r²SCAN predicts that scheelite-type BaWO$_4$ (+3% biaxial strain in the (001) plane, other dimensions held) (remark: without LO-TO splitting) has a maximum zone-center phonon frequency (no LO-TO splitting) of 924 cm-1. Experimentally, unstrained BaWO4 (scheelite, I41/a) has a highest zone-centre phonon of 926 cm⁻¹ (single crystal, 300 K, Raman scattering).
SevenNet-l3i5 (machine-learned potential) predicts that PtNiAl$_2$ in I$\bar{4}$m2 (remark: without LO-TO splitting) has a maximum zone-center phonon frequency (no LO-TO splitting) of 350 cm-1.
Stillinger-Weber (force field) predicts that CdHgS$_2$ in R3m (at 3 GPa) (remark: without LO-TO splitting) has a maximum zone-center phonon frequency (no LO-TO splitting) of 390 cm-1.
r²SCAN gives BaCaAg$_2$Sn$_2$ in Imm2 (remark: without LO-TO splitting) a maximum zone-center phonon frequency (no LO-TO splitting) of 160 cm-1.